## YRu2P2 in I4/mmm
PBEsol results
wavenumber of the lowest-lying optical phonon at the Brillouin zone centre (negative if imaginary): 113.3 1/cm
mean linear thermal expansivity at 300 K: 8.290 ppm/°C
Grüneisen γ(300 K): 1.841
CP(T = 300 K): 113.15 J/(mol K)
standard entropy at 298.15 K: 130.75 J/(mol K)

## chalcopyrite ZnSnAs2 in I-42d
PET-OMAD-S (machine-learned potential) results
wavenumber of the lowest-lying optical phonon at the Brillouin zone centre (negative if imaginary): 58.15 1/cm
mean linear thermal expansivity at 300 K: 6.270 ppm/°C
Grüneisen γ(300 K): 0.698
CP(T = 300 K): 94.92 J/(mol K)
standard entropy at 298.15 K: 148.64 J/(mol K)
measured: heat capacity = 96.4 J/(mol K), standard entropy = 163.7 J/(mol K)

## barium digermanide (BaGe2) in P-3m1
PBEsol results
wavenumber of the lowest-lying optical phonon at the Brillouin zone centre (negative if imaginary): 103.7 1/cm
CP(T = 300 K): 73.83 J/(mol K)
standard entropy at 298.15 K: 122.43 J/(mol K)

## dilithium nickel tetrafluoride (Li2NiF4) in Pbam
harmonic phonons (r2SCAN+U, with PBE+U's Born charges) results
average vibrational frequency from r2SCAN with a Hubbard U correction: 302 1/cm
maximum phonon frequency (r2SCAN+U): 613 1/cm
E_ZPE (r²SCAN+U): 56.2 meV atom⁻¹
phonon heat capacity at 298 K in the harmonic approximation (r2SCAN+U): 144.2 J/(mol K)

## SrZn2As2 in P-3m1
PET-OMAD-S (machine-learned potential) results
standard entropy at 298.15 K: 188.75 J/(mol K)

## HgSc2S4 in Fd-3m, temperature: 300
PET-OMAD, anharmonic (SCPH), at 300 K, on a structure that the potential relaxed and DFT didn't results
volume at 300 K from SCPH with a machine-learned potential: 21.95 Å³ per atom
SCPH vibrational entropy S_vib at 300 K (MLIP): 214.9 J/(mol K)

## Li4AgI5 in I-4
a learned potential, harmonic, at constant volume, on a structure that the potential relaxed and DFT didn't results
harmonic heat capacity at 298 K by a learned potential: 233 J/(mol K)

## Ga2NP in R3m
PET-OMAD-S (machine-learned potential) results
standard entropy at 298.15 K: 90.84 J/(mol K)

## PaTaMo2 in Fm-3m
PBEsol, quasi-harmonic to first order, at constant pressure results
isobaric heat capacity Cp at 300 K (PBEsol): 100.0 J/(mol K)

## CuAl3 in Cmmm
PET-OMAD-S (machine-learned potential) results
wavenumber of the lowest-lying optical phonon at the Brillouin zone centre (negative if imaginary): 83.51 1/cm
mean linear thermal expansivity at 300 K: 22.65 ppm/°C
Grüneisen γ(300 K): 2.383
CP(T = 300 K): 95.92 J/(mol K)
standard entropy at 298.15 K: 121.40 J/(mol K)

## pyrite-type ruthenium disulphide (RuS2) in Pa-3
PBEsol results
wavenumber of the lowest-lying optical phonon at the Brillouin zone centre (negative if imaginary): 178.7 1/cm
mean linear thermal expansivity at 300 K: 5.955 ppm/°C
Grüneisen γ(300 K): 1.495
CP(T = 300 K): 62.19 J/(mol K)
standard entropy at 298.15 K: 55.77 J/(mol K)
measured: heat capacity = 14.861 cal/(mol K) (298 K), standard entropy = 56.04 J/(mol K) (powder, 298.15 K, adiabatic calorimetry)

## 2H-silver gallate (AgGaO2) in P6_3/mmc
PET-OMAD-S (machine-learned potential) results
wavenumber of the lowest-lying optical phonon at the Brillouin zone centre (negative if imaginary): 33.01 1/cm
mean linear thermal expansivity at 300 K: 8.575 ppm/°C
linear thermal expansion coefficient perpendicular to the c axis at 300 K: 11.14 ppm/°C
linear thermal expansivity along c at 300 K: 3.442 ppm/°C
Grüneisen γ(300 K): 1.321
CP(T = 300 K): 81.12 J/(mol K)

## LaCu2Si2 in I4/mmm
r2SCAN with the coupling to phonons results
electronic specific heat coefficient γ calculated with r2SCAN: 4.32 mJ/(mol K²)
measured: Sommerfeld coefficient = 4 mJ/(mol K²) (ThCr2Si2 type, approximate)

## SrTl in Pm-3m
PBEsol results
mean linear thermal expansivity at 300 K: 20.32 ppm/°C
Grüneisen γ(300 K): 1.442
CP(T = 300 K): 51.48 J/(mol K)
standard entropy at 298.15 K: 109.38 J/(mol K)

## Pb7GeS8 in P213
a learned potential, harmonic, on a structure that the potential relaxed and DFT didn't results
upper-to-lower edge frequency ratio of the lowest phonon band gap (machine-learning potential, 1 if no gap): 1.2
ZPE (MLIP): 25.4 meV atom⁻¹
harmonic lattice entropy at 298 K from ML force field phonons: 670 J/(mol K)

## Mg2SiGeO6 in R3
PBEsol results
orientationally averaged electronic relative permittivity εr,∞: 3.398
mean linear thermal expansivity at 300 K: 7.033 ppm/°C
linear thermal expansion coefficient perpendicular to the c axis at 300 K: 6.150 ppm/°C
linear thermal expansivity along c at 300 K: 8.799 ppm/°C
Grüneisen γ(300 K): 1.299
CP(T = 300 K): 171.0 J/(mol K)

## Zr2N2S in P-3m1, element: N
r2SCAN+rVV10, harmonic results
upper-to-lower edge frequency ratio of the lowest phonon band gap (r2SCAN, 1 if no gap): 1.08
zero-point energy (r2SCAN): 64.7 meV atom⁻¹
vibrational entropy S_vib at 298 K (r2SCAN): 96.0 J/(mol K)
r2SCAN harmonic phonon heat capacity at 298 K: 96.5 J/(mol K)
average vibrational frequency of N (r2SCAN): 539 1/cm
1D u_rms(N) at 298 K (r2SCAN): 0.067 Å

## ScTi2Se4 in C2/m, double counting: fixed, kelvin: 600
PBEsol+DMFT at 600 K with a fixed double counting results
share of the density of states projected onto magnetic ions at the poorer gap edge in dynamical mean-field theory (0 if there is no gap or a wide band sets it): 0.0 %
electronic heat capacity coefficient by DMFT: 28.0 mJ/(mol K²)

## iridium (Ir), pressure: 8 GPa
PET-OMAD-S (machine-learned potential) results
mean linear thermal expansivity at 300 K: 5.264 ppm/°C
Grüneisen γ(300 K): 2.310
CP(T = 300 K): 24.03 J/(mol K)
standard entropy at 298.15 K: 33.12 J/(mol K)
measured: Ir (Fm-3m) at ambient pressure: linear thermal expansion coefficient = 6.5 10⁻⁶/K (273 to 373 K), Grüneisen parameter = 1.97, standard entropy = 35.5 J/(mol K) (298.15 K, evaluated compilation); Ir (fcc, Fm-3m) at ambient pressure: heat capacity = 25.8 J/(mol K)

## MgCdTe2 in P-4m2
PET-OMAD-S (machine-learned potential) results
wavenumber of the lowest-lying optical phonon at the Brillouin zone centre (negative if imaginary): 37.94 1/cm
mean linear thermal expansivity at 300 K: 8.742 ppm/°C
Grüneisen γ(300 K): 0.839
CP(T = 300 K): 96.36 J/(mol K)
standard entropy at 298.15 K: 175.44 J/(mol K)

## NaPdTl2 in P4/mmm
PET-MAD, harmonic (on a structure that the potential relaxed and DFT didn't) results
upper-to-lower edge frequency ratio of the lowest phonon band gap (machine-learning potential, 1 if no gap): 1
ZPE (MLIP): 15.1 meV atom⁻¹
harmonic lattice entropy at 298 K from ML force field phonons: 212.4 J/(mol K)
harmonic heat capacity at 298 K by a learned potential: 98.0 J/(mol K)

## BaSrMg4Sb4 in C2/m
PET-OMAD-S (machine-learned potential) results
mean linear thermal expansivity at 300 K: 14.64 ppm/°C
Grüneisen γ(300 K): 1.278
CP(T = 300 K): 242.6 J/(mol K)
standard entropy at 298.15 K: 389.9 J/(mol K)

## wurtzite mercuric sulfide (HgS)
PBEsol results
wavenumber of the lowest-lying optical phonon at the Brillouin zone centre (negative if imaginary): 24.74 1/cm
mean linear thermal expansivity at 300 K: 2.972 ppm/°C
linear thermal expansion coefficient perpendicular to the c axis at 300 K: 0.702 ppm/°C
linear thermal expansivity along c at 300 K: 7.512 ppm/°C
Grüneisen γ(300 K): 0.346
CP(T = 300 K): 47.02 J/(mol K)
measured: HgS (cinnabar (α), P3121): linear thermal expansion coefficient = 18.8 10⁻⁶/K (along c, 293 to 473 K); HgS (cinnabar, P3121): linear thermal expansion coefficient = 17.78 10⁻⁶/K (in the basal plane, 298 K); HgS (phase not stated): heat capacity = 49.2 J/(mol K) (273 K); HgS (zincblende, F-43m): linear thermal expansion coefficient = 7.7 10⁻⁶/K (300 K)

## α-MgH2 in P42/mnm
LDA results
wavenumber of the lowest-lying optical phonon at the Brillouin zone centre (negative if imaginary): 183.9 1/cm
linear thermal expansivity along c at 300 K: 6.435 ppm/°C
CP(T = 300 K): 35.82 J/(mol K)
standard entropy at 298.15 K: 32.31 J/(mol K)
measured: heat capacity = 8.443 cal/(mol K) (298 K), standard entropy = 31.1 J/(mol K) (single crystal, 298 K)